Computed values

Crystal, Symmetry, System, Method, Volume [Å³/atom], experimental value
RhTaTe4, C2/m, -, r2SCAN+rVV10, 27, -
NaMgAs, P4/nmm, (001) plane strained biaxially by -1%, DFT (PBEsol), 22, unstrained NaMgAs (P4/nmm): volume 23.26 Å³/atom (diffraction)